Compound, Symmetry, Case, Method, Remark, Result, lab value
CsTlIrF6, P312, -, DFT (r2SCAN), -, distance to the convex hull 59 meV/atom; energy of cohesion 3.80 eV per atom; ρ 5.17 g/cm3; DFT+SOC formation energy -2.121 eV per atom, -
trigonal MgZnO2, P3m1, "O_i, in the growth that favours it most", r²SCAN with HSE06 band edges, further charges may be stable, formation energy in the +1 charge state with the Fermi level at the valence band maximum 2.00 eV; formation energy in the 0 charge state with the Fermi level at the valence band maximum 2.79 eV; formation energy in the -1 charge state with the Fermi level at the valence band maximum 5.72 eV; formation energy in the -2 charge state with the Fermi level at the valence band maximum 8.53 eV, -
cubic CaGeF6, Fm-3m, -, DFT (r2SCAN), -, E_f -3.29 eV per atom, -
tetragonal ZnGaAlSiAs4, I-4, -, HSEsol, -, volume 21.7 Å3/atom, -
Y2FeS5, P21/c, -, r²SCAN+rVV10, -, volume 19.5 Å3/atom, -
monoclinic Fe2IrCl8, Cm, -, hybrid DFT (HSE06), -, maximum absolute local magnetic moment on Fe (atomic-sphere integration) 3.89 μ_B; maximum absolute local magnetic moment on Cl (atomic-sphere integration) 0.21 μ_B, -
monoclinic Sr2Al2SiO7, P21, -, DFT (r2SCAN), -, Al 3p PDOS per atom integrated over occupied states 0.7; occupied Al 3p band center relative to the valence band maximum -3.13 eV; Si 3p PDOS per atom integrated over occupied states 0.9; occupied Si 3p band center relative to the valence band maximum -4.24 eV; O 2p PDOS per atom integrated over occupied states 5.2; occupied O 2p band center relative to the valence band maximum -2.21 eV, -
B3 BeS, -, "-1.5% biaxial strain in the (111) plane, other dimensions held", GLLB-SC, -, theoretical electronic band gap 4.82 eV, unstrained BeS (F-43m): band gap 5.5 eV
rhombohedral Sr3Sc4O9, R3, -, hybrid DFT (HSE06), -, theoretical electronic band gap 5.07 eV, -
monoclinic CuCdAlS3, Cm, -, DFT (r2SCAN), -, lowest optical phonon frequency at Γ (imaginary shown as negative) 59.79 cm-1; orientation-averaged phonon thermal conductivity at 300 K 5.909 W/m·K; average κL at 300 K (isotopically pure) 5.979 W/m·K, -
amorphous Si58Ca42 oxynitride with 37% N, -, -, r²SCAN+rVV10, a learned potential made the glass, mass density 2.908 g/cm3; Young's modulus of elasticity 101.369 GPa; average coordination number of the cations 4.878; mean bond length 2.071 Å; formation energy -2.462 eV per atom, -
wurtzite ZnTe, P63mc, +2% biaxial strain in the (11-20) plane, hybrid DFT (HSE06), -, lowest optical phonon frequency at Γ (imaginary shown as negative) 44.64 cm-1, -
NaSiS2, P2/m, -, r²SCAN+rVV10, -, magnetization M 0.00 μB/atom, -
Rh2FeSn, I4/mmm, -, HSE06+D3, -, magnetization M 1.07 μB/atom, saturation moment per atom 0.925 μB
trigonal TlPmMgBr6, P-31c, -, r²SCAN+rVV10, -, electron band mass 1.20 m_e, -
monoclinic Fr6Br3Cl2, C2/m, -, r²SCAN+rVV10, -, distance to the convex hull 67 meV/atom; ρ 4.78 g/cm3; DFT+SOC formation energy -1.845 eV per atom, -
tetragonal FeVSbO6, P42nm, -, r²SCAN+U, -, "298 K rms displacement ⟨u_c²⟩^(1/2) of iron atoms 0.058 Å; root mean square atomic displacement (Fe, ⊥ c, 298 K) 0.065 Å; 298 K rms displacement ⟨u_c²⟩^(1/2) of vanadium atoms 0.053 Å; root mean square atomic displacement (V, ⊥ c, 298 K) 0.061 Å; 298 K rms displacement ⟨u_c²⟩^(1/2) of antimony atoms 0.048 Å; root mean square atomic displacement (Sb, ⊥ c, 298 K) 0.053 Å", -
monoclinic Sr2Ni(PO4)2, P21/c, -, r²SCAN+U, -, spin splitting between the valence band edges 0.21 eV; spin splitting between the conduction band edges 0.24 eV, -
hexagonal InSH, P-6m2, on the lattice of LaSH, rSCAN, -, "near-Fermi-level density of states (DOS, window half-width ≈ 0.2 eV) 0.437 states/eV per atom; Fermi-surface average of vF 4.526 10⁵ m/s", -
MoH2, Fm-3m, -, DFT (r2SCAN), -, "phonon-limited resistivity at 300 K along the most conductive direction (r2SCAN) 22.08 μΩ cm; ratio of the largest to the smallest principal resistivity calculated with r2SCAN 1.00; ρph(77 K) from Ziman's formula with r2SCAN 3.65 μΩ cm; phonon-limited temperature coefficient of resistivity α (r2SCAN, 300 K) 0.367 % per K; Drude relaxation time at 300 K (r2SCAN) 4.1 fs; ħω_p (r²SCAN) 7.36 eV", -
hexagonal W13Mo12Se24S26, P-6, -, HSE06+D3, -, magnetization M 0.00 μB/atom, -
orthorhombic Zn(NH3)CO3, Pna21, "Li_Zn, in equilibrium with the phases into which the crystal would decompose", r²SCAN+rVV10 with HSE06 band edges, further charges may be stable, formation energy with the Fermi level at midgap 1.19 eV, -
LiSrB3S6, Cc, -, DFT (r2SCAN), -, wavenumber of the most intense infrared band 872 cm-1; integrated intensity of the strongest infrared absorption band 815 km/mol; total integrated IR intensity 4715 km/mol; maximum polar LO phonon wavenumber 964 cm-1, -
LaY2Sn, Cmcm, -, DFT (r2SCAN), -, Sn 5s PDOS per atom integrated over occupied states 1.4; occupied Sn 5s band centre relative to EF -7.20 eV; Sn 5p PDOS per atom integrated over occupied states 3.2; occupied Sn 5p band centre relative to EF -1.81 eV, -
triclinic Hf3ZrO8, P1, "N_O, site 1a at 0.81 0.75 0.74", r²SCAN with HSE06 band edges, -, "ZPL (e⁻ capture at q = 0) 4.15 eV; lattice reorganization energy λ (e⁻ capture, initial q = 0) 1.29 eV; average phonon energy for electron capture in charge state 0 54 meV; lower bound on the HR factor for electron capture at charge 0 23.8; classical barrier height Eb for radiationless electron capture at defect charge 0 1.58 eV; Eem (radiative e⁻ capture, initial charge 0) 2.86 eV", -
Ba2MoO5, P212121, -, "r²SCAN, of the electrons alone, at long wavelengths", -, Δn 0.071; refractive index 2.077, -
orthorhombic BaSrSn, Pnma, -, r²SCAN + SOC, "The undoped crystal's own electrons and holes change the coefficient by 10 μV/K or more up to 10¹⁹ per cm³ at 600 K and up to 10²⁰ at 900 K, and the second set's often at heavier doping and lower temperature too. Those values, of which some even have their sign reversed, hang on the gap, and on giving electrons and holes the same relaxation time. r2SCAN usually makes a gap too narrow. HSE06 gives these bands a gap of 0.33 eV", intrinsic σ/τ at 300 K 0.0049 ×10¹⁸ per Ω m s; intrinsic σ/τ at 600 K 0.27 ×10¹⁸ per Ω m s; intrinsic σ/τ at 900 K 1.3 ×10¹⁸ per Ω m s, -
wurtzite GaN, P63mc, Be on Ga's site next to F on N's site, hybrid DFT (HSE06), -, (−/+) level relative to the valence band maximum 3.07 eV; (−/+) level's depth below the conduction band minimum 0.12 eV, -
PdCuSn, I4/mmm, -, optB86b-vdW, -, theoretical electronic band gap 0.00 eV, -
cubic Ra2ZnWO6, Fm-3m, -, HISS, -, lowest optical phonon frequency at Γ (imaginary shown as negative) 97.94 cm-1, -
rhombohedral Nb3Cr8Al, R3m, -, DFT (r2SCAN), -, D(EF) 0.55 per eV per atom, -
Hg0.125Zn0.75Mg0.125S/MgS0.25Se0.75 on GaAs(001), -, -, HSE06 + SOC, -, conduction band lineup (MgS0.25Se0.75 measured from Hg0.125Zn0.75Mg0.125S) 0.632 eV; theoretical band gap of Hg0.125Zn0.75Mg0.125S 2.611 eV; theoretical band gap of MgS0.25Se0.75 3.572 eV, -